First-principles data

Hf2Nb2Al3 (space group P6/mmm), on the lattice of Hf2Zr2Al3 by PBEsol+DMFT → Sommerfeld coefficient γ 17.766 mJ/(mol K²)
tetragonal V$_4$NiZn (space group P4/mmm, no. 123) by PBEsol+DMFT → Sommerfeld coefficient γ 20.424 mJ/(mol K²)
TiNbGe2Si2 (space group F222) by PBEsol+DMFT → Sommerfeld coefficient γ 4.296 mJ/(mol K²)
tetragonal CaRu$_2$BSnSi (space group P4mm, no. 99) by PBEsol+DMFT → Sommerfeld coefficient γ 4.008 mJ/(mol K²)
cubic VCr$_3$Ru$_4$ (space group Im$\bar{3}$m, no. 229) by PBEsol+DMFT → Sommerfeld coefficient γ 92.00 mJ/(mol K²)
tetragonal Mg$_2$Zr$_2$Mn (space group I4/mmm, no. 139), under uniaxial strain of -3% in the [110] direction by PBEsol+DMFT → Sommerfeld coefficient γ 9.785 mJ/(mol K²)
Nb2CuCS2 (space group P3m1), -1% biaxial strain in the (11-20) plane by PBEsol+DMFT → Sommerfeld coefficient γ 4.374 mJ/(mol K²)
VRh2Sn (space group I4/mmm) by PBEsol+DMFT → Sommerfeld coefficient γ 43.32 mJ/(mol K²)
hexagonal Ta$_2$Fe$_3$Co (10$\bar{1}$0) surface (space group P6$_3$/mmc, no. 194), slab thickness = 4.1 Å by PBEsol+DMFT → Sommerfeld coefficient γ 123.12 mJ/(mol K²)
rhombohedral WV$_2$C$_2$ (space group R$\bar{3}$m, no. 166) by PBEsol+DMFT → Sommerfeld coefficient γ 11.510 mJ/(mol K²)
Ti2CN (space group P-3m1) by PBEsol+DMFT → Sommerfeld coefficient γ 2.488 mJ/(mol K²)
rhombohedral Co$_2$Sb$_3$ (space group R$\bar{3}$c, no. 167) by PBEsol+DMFT → Sommerfeld coefficient γ 13.165 mJ/(mol K²)
IrCo5Ni4 (space group P3m1), at 7.5 GPa by PBEsol+DMFT → Sommerfeld coefficient γ 114.6 mJ/(mol K²)
trigonal AgAuNiSn (space group P3m1, no. 156), external pressure of 5 GPa by PBEsol+DMFT → Sommerfeld coefficient γ 3.880 mJ/(mol K²)
hexagonal V$_2$NSb (space group P6$_3$/mmc, no. 194) by PBEsol+DMFT → Sommerfeld coefficient γ 14.616 mJ/(mol K²)
tetragonal NbRuCu (110) surface (space group I4mm, no. 107), slab thickness = 9.1 Å by PBEsol+DMFT → Sommerfeld coefficient γ 5.550 mJ/(mol K²)
V3N2 (space group R-3c), (0001) surface, 4.7 Å film by PBEsol+DMFT → Sommerfeld coefficient γ 20.200 mJ/(mol K²)
trigonal Mo$_3$AlNi$_2$ (space group P3m1, no. 156) by PBEsol+DMFT → Sommerfeld coefficient γ 16.200 mJ/(mol K²)
cubic NbCr$_3$C$_4$ (space group Pm$\bar{3}$m, no. 221), (001) plane strained biaxially by -1% by PBEsol+DMFT → Sommerfeld coefficient γ 35.864 mJ/(mol K²)
trigonal MoPd$_2$Au$_2$ (space group P$\bar{3}$m1, no. 164) by PBEsol+DMFT → Sommerfeld coefficient γ 7.655 mJ/(mol K²)
hexagonal La$_3$RhAl$_3$Sn$_2$ (space group P$\bar{6}$2m, no. 189) by PBEsol+DMFT → Sommerfeld coefficient γ 5.958 mJ/(mol K²)
tetragonal Ta$_3$Ni$_2$ (110) surface (space group I4/mmm, no. 139), slab thickness = 4.5 Å by PBEsol+DMFT → Sommerfeld coefficient γ 16.935 mJ/(mol K²)
hexagonal VSn (space group P6/mmm, no. 191), (10$\bar{1}$0) biaxial strain, ε$_∥$ = +2%, ε$_⊥$ = 0 by PBEsol+DMFT → Sommerfeld coefficient γ 8.274 mJ/(mol K²)
TiNbO$_4$, (110)-oriented film, t$_{film}$ ≈ 7 Å, surface ∥ parent {100}_tet by PBEsol+DMFT → Sommerfeld coefficient γ 3.240 mJ/(mol K²)
rhombohedral Nb$_6$Mn$_7$ (space group R$\bar{3}$m, no. 166) by PBEsol+DMFT → Sommerfeld coefficient γ 62.09 mJ/(mol K²)
CrIr6Ti (space group P4/mmm) by PBEsol+DMFT → Sommerfeld coefficient γ 18.520 mJ/(mol K²)
orthorhombic TiPt$_5$ (space group Cmmm, no. 65) by PBEsol+DMFT → Sommerfeld coefficient γ 11.844 mJ/(mol K²)
D019 Ni$_3$Sn by PBEsol+DMFT → Sommerfeld coefficient γ 7.016 mJ/(mol K²) [observed: Sommerfeld coefficient = 9 mJ/(mol K²) (from the heat capacity, on a polycrystal)]
orthorhombic RuCuAl$_2$ (space group Cmmm, no. 65) by PBEsol+DMFT → Sommerfeld coefficient γ 3.696 mJ/(mol K²)
tetragonal YFe$_2$Ge$_2$ (space group I4/mmm, no. 139), (001) plane strained biaxially by +2.25% by PBEsol+DMFT → Sommerfeld coefficient γ 15.645 mJ/(mol K²) [observed: unstrained YFe2Ge2 (ThCr2Si2 type, I4/mmm): Sommerfeld coefficient = 100 mJ/(mol K²) (heat capacity)]
rhombohedral MgMoBr$_6$ (space group R$\bar{3}$, no. 148) by PBEsol+DMFT → Sommerfeld coefficient γ 68.704 mJ/(mol K²)
tetragonal Co$_5$Al$_4$ (space group I4/mmm, no. 139) by PBEsol+DMFT → Sommerfeld coefficient γ 40.500 mJ/(mol K²)